Calculated properties

According to DFT-r2SCAN, Hf2TiO6 (space group C2/c) has a modulus of rigidity of 70 GPa and a modulus of elasticity of 174 GPa. At the DFT-r2SCAN level, NaAg2 (space group Fd-3m, no. 227) shows a modulus of rigidity of 23 GPa and a modulus of elasticity of 60 GPa. At the DFT-r2SCAN level, LaPd2Al4Si (space group P4/nmm, no. 129) shows a modulus of rigidity of 54.4 GPa, a modulus of elasticity of 140 GPa, a Poisson's ratio (μ) of 0.29, a calculated density of 5.47 g/cm3, a bulk modulus of 110 GPa and an elastic anisotropy (universal index) of 0.11. According to r2SCAN+rVV10, SbS2 (space group P21, no. 4) has a modulus of rigidity of 17 GPa and a modulus of elasticity of 39 GPa. As measured, NaScGe2O6 (C2/c) has a bulk modulus of 79 GPa (single crystal, single-crystal X-ray diffraction in a diamond-anvil cell). According to DFT-r2SCAN, NaScGe2O6 (space group C2/c, no. 15) has a modulus of rigidity of 48.5 GPa, a modulus of elasticity of 122 GPa, a Poisson's ratio (μ) of 0.25, a calculated density of 4.13 g/cm3, a bulk modulus of 76.8 GPa and an elastic anisotropy (universal index) of 0.86. According to DFT-r2SCAN, Mg2Ag5Al3 (space group C2/m) has a modulus of rigidity of 30.3 GPa, a modulus of elasticity of 81.1 GPa, a Poisson's ratio (μ) of 0.34, a calculated density of 6.17 g/cm3, a bulk modulus of 83.7 GPa and an elastic anisotropy (universal index) of 1.9. According to r2SCAN+rVV10, C30H24N4 (space group P-1, no. 2) has a modulus of rigidity of 4.8 GPa, a modulus of elasticity of 12.4 GPa, a Poisson's ratio (μ) of 0.31, a calculated density of 1.37 g/cm3, a bulk modulus of 10.4 GPa and an elastic anisotropy (universal index) of 3.7. At the DFT-r2SCAN level, Y2ZrCo2 (space group Immm, no. 71) shows a modulus of rigidity of 33 GPa and a modulus of elasticity of 86 GPa. At the DFT-r2SCAN level, CuInTiS4 (space group Imma, no. 74) shows a modulus of rigidity of 36.3 GPa, a modulus of elasticity of 95.4 GPa, a Poisson's ratio (μ) of 0.31, a calculated density of 4.33 g/cm3, a bulk modulus of 85.6 GPa and an elastic anisotropy (universal index) of 0.36. According to DFT-r2SCAN, SmRu2Si2 (space group I4/mmm, no. 139) (without spin polarization) has a modulus of rigidity of 88 GPa and a modulus of elasticity of 221 GPa. At the r2SCAN+rVV10 level, RbSnBi (space group P63mc, no. 186) shows a modulus of rigidity of 13 GPa and a modulus of elasticity of 33 GPa. According to DFT-r2SCAN, CaYIr6B4 (space group Pmmm, no. 47) has a modulus of rigidity of 142 GPa, a modulus of elasticity of 359 GPa, a Poisson's ratio (μ) of 0.26, a calculated density of 13.8 g/cm3, a bulk modulus of 252 GPa and an elastic anisotropy (universal index) of 0.00. According to r2SCAN+U, weberite-type Na2NiAlF7 has a modulus of rigidity of 42.0 GPa, a modulus of elasticity of 106 GPa, a Poisson's ratio (μ) of 0.26, a calculated density of 3.40 g/cm3, a bulk modulus of 72.7 GPa and an elastic anisotropy (universal index) of 0.19. At the DFT-r2SCAN level, CaMg3GeN4 (space group Cm, no. 8) shows a modulus of rigidity of 69.3 GPa, a modulus of elasticity of 174 GPa, a Poisson's ratio (μ) of 0.26, a calculated density of 3.49 g/cm3, a bulk modulus of 119 GPa and an elastic anisotropy (universal index) of 0.42. According to DFT-r2SCAN, Ti5NiPd4 (space group P4/mmm) has a modulus of rigidity of 56.7 GPa, a modulus of elasticity of 152 GPa, a Poisson's ratio (μ) of 0.34, a calculated density of 8.00 g/cm3, a bulk modulus of 161 GPa and an elastic anisotropy (universal index) of 0.96. According to r2SCAN+U, YCrSeO6 (space group P-31c, no. 163) has a modulus of rigidity of 84.2 GPa, a modulus of elasticity of 217 GPa, a Poisson's ratio (μ) of 0.29, a calculated density of 5.09 g/cm3, a bulk modulus of 167 GPa and an elastic anisotropy (universal index) of 0.57. According to r2SCAN+rVV10, Rb10MnGa9O20(OH)4 (space group P1, no. 1) has a modulus of rigidity of 19 GPa and a modulus of elasticity of 49 GPa. According to DFT-r2SCAN, ZrInAl2 (space group I-4m2) has a modulus of rigidity of 77.3 GPa, a modulus of elasticity of 185 GPa, a Poisson's ratio (μ) of 0.19, a calculated density of 5.69 g/cm3, a bulk modulus of 101 GPa and an elastic anisotropy (universal index) of 0.45. According to DFT-r2SCAN, Sr6HoSc(BO3)6 (space group R-3, no. 148) has a modulus of rigidity of 46.5 GPa, a modulus of elasticity of 117 GPa, a Poisson's ratio (μ) of 0.26, a calculated density of 4.51 g/cm3, a bulk modulus of 78.9 GPa and an elastic anisotropy (universal index) of 0.26. According to DFT-r2SCAN, Fe2CoZnN (space group P4/mmm, no. 123) has a modulus of rigidity of 88.3 GPa, a modulus of elasticity of 230 GPa, a Poisson's ratio (μ) of 0.30, a calculated density of 7.73 g/cm3, a bulk modulus of 196 GPa and an elastic anisotropy (universal index) of 0.66. At the DFT-r2SCAN level, YNiZn (space group Pnma, no. 62) shows a modulus of rigidity of 31.3 GPa, a modulus of elasticity of 84.6 GPa, a Poisson's ratio (μ) of 0.35, a calculated density of 6.72 g/cm3, a bulk modulus of 94.5 GPa and an elastic anisotropy (universal index) of 0.99. At the r2SCAN+rVV10 level, In8BiAs7 (space group F-43m, no. 216) shows a modulus of rigidity of 26 GPa and a modulus of elasticity of 68 GPa. According to DFT-r2SCAN, Ba4SnP (space group P4/mmm, no. 123) has a modulus of rigidity of 11.3 GPa, a modulus of elasticity of 29.5 GPa, a Poisson's ratio (μ) of 0.31, a calculated density of 4.48 g/cm3, a bulk modulus of 25.5 GPa and an elastic anisotropy (universal index) of 1.5. At the r2SCAN+rVV10 level, BaRhGe (space group P4/nmm, no. 129) shows a modulus of rigidity of 20.5 GPa, a modulus of elasticity of 50.8 GPa, a Poisson's ratio (μ) of 0.24, a calculated density of 6.14 g/cm3, a bulk modulus of 25.6 GPa and an elastic anisotropy (universal index) of 4.0. At the DFT-r2SCAN level, Ta5Mo (space group P4/mmm, no. 123) shows a modulus of rigidity of 63.5 GPa, a modulus of elasticity of 173 GPa, a Poisson's ratio (μ) of 0.36, a calculated density of 15.8 g/cm3, a bulk modulus of 213 GPa and an elastic anisotropy (universal index) of 0.15. According to DFT-r2SCAN, beta-SrGe(PO4)2 has a modulus of rigidity of 60.3 GPa, a modulus of elasticity of 147 GPa, a Poisson's ratio (μ) of 0.22, a calculated density of 3.97 g/cm3, a bulk modulus of 76.4 GPa and an elastic anisotropy (universal index) of 0.79. At the DFT-r2SCAN level, CaRhCuGe2 (space group I-4m2) shows a modulus of rigidity of 39.1 GPa, a modulus of elasticity of 104 GPa, a Poisson's ratio (μ) of 0.32, a calculated density of 6.62 g/cm3, a bulk modulus of 97.7 GPa and an elastic anisotropy (universal index) of 0.42. According to r2SCAN+U, Mo2Si2O7 (space group C2/m, no. 12) has a modulus of rigidity of 73 GPa and a modulus of elasticity of 193 GPa. According to DFT-r2SCAN, Ca7Nb8O24 (space group Pm, no. 6) has a modulus of rigidity of 86 GPa and a modulus of elasticity of 222 GPa. According to DFT-r2SCAN, Pd9AuBi2 (space group P4/mmm, no. 123) has a modulus of rigidity of 40.2 GPa, a modulus of elasticity of 111 GPa, a Poisson's ratio (μ) of 0.38, a calculated density of 13.1 g/cm3, a bulk modulus of 152 GPa and an elastic anisotropy (universal index) of 0.93. Experimentally, Fe7Si (phase not stated) has a density of 7.49 g/cm³ (initial density of shock-wave samples). According to DFT-r2SCAN, Fe7Si (space group I4/mmm) has a modulus of rigidity of 73.5 GPa, a modulus of elasticity of 193 GPa, a Poisson's ratio (μ) of 0.31, a calculated density of 7.55 g/cm3, a bulk modulus of 173 GPa and an elastic anisotropy (universal index) of 1.9. At the DFT-r2SCAN level, MoSn15Ge32Si16 (space group P-4, no. 81) shows a modulus of rigidity of 47 GPa and a modulus of elasticity of 114 GPa.